Simulation summary

Within r2SCAN+rVV10 with HSE06 band edges, tetragonal CsN3(112)/orthorhombic BaCeO3(001) is found to have a hole barrier from CsN3 into BaCeO3 of -0.665 eV and an electron barrier from BaCeO3 into CsN3 of 0.838 eV.

Interstitial Fe in anatase TiO2 (I41/amd) was studied in r2SCAN with HSE06 band edges (remark: further charges may be stable), where its (+3/+4) thermodynamic transition level above the valence band edge equals 1.71 eV, its (+3/+4) thermodynamic transition level below the conduction band edge equals 1.93 eV, its (+2/+3) thermodynamic transition level above the valence band edge equals 2.55 eV and its (+1/+2) thermodynamic transition level above the valence band edge equals 3.11 eV.

ClFeO (Pmmn) was studied in DFT (LDA), where its bulk modulus equals 61 GPa. In the lab, ClFeO (Pmmn) shows a bulk modulus of 45 GPa (ClFeO type, 6 K, XRD equation of state).

ZrAuZn (P-6m2) was studied in DFT-r2SCAN, where its ⟨q_Bader⟩(Zr) equals 1.45 e, its ⟨q_Bader⟩(Au) equals -1.29 e and its ⟨q_Bader⟩(Zn) equals -0.16 e.

BaS4Sn3 (Pm) was studied in r2SCAN+rVV10 and r2SCAN, where its mean energy of the longitudinal polar phonons equals 27 meV.

Within r2SCAN+D4, GaInO4Zn (R3m) (remark: doubtful) is found to have a harmonic average of the effective mass of holes over crystal directions of 1.203 m₀.

Within HSE03, CdN3 (P21/c) is found to have a computed VBM–CBM gap of 2.1 eV.

Within r2SCAN+U, CNiO3 (R-3c) (T = 600 K) is found to have a κ_L of 6.9 W/mK, a lattice thermal conductivity κ_l in the absence of isotopic disorder of 6.9 W/mK, a lattice thermal conductivity including grain-boundary scattering (100 nm grains) of 5.7 W/mK, a phononic thermal diffusivity of 1.8 mm²/s, a C_V per unit volume of 3.77 MJ/(m³ K) and a heat-capacity-weighted anharmonic phonon linewidth as a percentage of frequency of 2.3.

Cl7SeTi3 (P3) was studied in r2SCAN+U+rVV10 (remark: without LO-TO splitting), where its highest optical phonon frequency at Γ equals 363 cm⁻¹.

AuRh2Si (P4/mmm) was studied in DFT-r2SCAN, where its ρλ along the worst axis equals 17.6 ×10⁻¹⁶ Ω m².

L10 FeNi (P4/mmm) (at 600 K) was studied in DFT-r2SCAN (remark: metallic, and in good metals electrons carry most of the heat; by PBEsol, their part is 270 W/(m K) at 300 K; the lattice part leaves out scattering by electrons, so may be too high), where its a-axis lattice thermal conductivity equals 20 W/mK, its κ_lat (b axis) equals 20 W/mK and its lattice thermal conductivity along [001] equals 15 W/mK.

HfNi6Sc3Zr2 (C2/m) was studied in DFT-r2SCAN, where its crystal density equals 7.387 g/cm^3, its unit-cell parameter a equals 9.013 Å, its cell parameter along the b axis equals 6.302 Å, its lattice constant c equals 7.114 Å, its β (conventional cell) equals 109.3 deg and its average distance between Zr and its 14 nearest neighbours equals 2.937 Å.

Within r2SCAN+rVV10 with HSE06 band edges, a magnesium substitutional on copper in AgCdCuSe4Sn (I-4) (under the most favorable growth conditions for the defect) is found to have a formation energy with the Fermi level at midgap of 0.15 eV.

Within DFT-r2SCAN, Ga3RuSc (Pm-3m) is found to have an EFG V_zz (Sc) of 3.73 ×10²¹ V/m², an EFG asymmetry parameter η at the Sc site of 0.00, an absolute value of the nuclear quadrupole coupling constant of scandium of 19.8 MHz, a highest Sc NQR frequency of 4.25 MHz, an EFG V_zz (Ru) of 1.70 ×10²¹ V/m² and an EFG asymmetry parameter η at the Ru site of 0.00.

Within r2SCAN+U, NaTiO2 (C2/m) is found to have a Néel temperature of 35 K, a magnetic transition temperature (MFA) of 70 K and a Weiss constant θ of -64 K.

Within PET-OMat-S (machine-learned potential), CsRb3H4Se4 (P1) (-3% uniaxial strain along [100], other dimensions held) is found to have an elastic strain energy of 2.367 meV/atom and a uniaxial stress (tension positive) of -0.845 GPa.

Within DFT-r2SCAN, a (0001) slab of AgBaZn (P-6m2) (top layer Ba, then AgZn and, on the other side, top layer AgZn, then Ba) is found to have an average surface formation energy of 0.63 J/m2 and an isotropic part of the mean tensile surface stress of 0.2 N/m.

Ge2Se3 (P-31m) was studied in optB86b-vdW, where its total magnetic moment per atom equals 0.0 μB per atom.

HfNTi2 (Cmmm) was studied in DFT-r2SCAN, where its √⟨u²⟩ per Cartesian component for Hf at 0 K equals 0.029 Å, its √⟨u²⟩ per Cartesian component for Ti at 0 K equals 0.038 Å and its √⟨u²⟩ per Cartesian component for N at 0 K equals 0.051 Å.

BiMnSbO6 (P-31c) (at 600 K) was studied in r2SCAN+U, where its median mean free path of heat carriers equals 7.0 nm, its median group velocity v_g of the heat carriers equals 2.3 km s⁻¹ and its median heat-carrier lifetime equals 3.8 ps.

A (010) slab of Al2CuNi2Ti (Amm2) (t_film = 4.2 Å) was studied in HISS, where its DOS near E_F (about ±0.2 eV) equals 0.543 states/eV per atom.

Within DFT (LDA), a lead substitutional on aluminum in Ag3Al (C2/m) (on 1 of 8 sublattice sites) (remark: doubtful: it includes the strain energy of another functional's geometry) is found to have an energy of substitution of 1.2 eV.

Within DFT-r2SCAN, Ca3Ga4Ge2 (C2/m) is found to have an E_form of -0.6 eV/atom.

BaLi2MgO8P2 (P-3) was studied in DFT-r2SCAN, where its EFG V_zz (P) equals -0.41 ×10²¹ V/m² and its EFG asymmetry parameter η at the P site equals 0.00.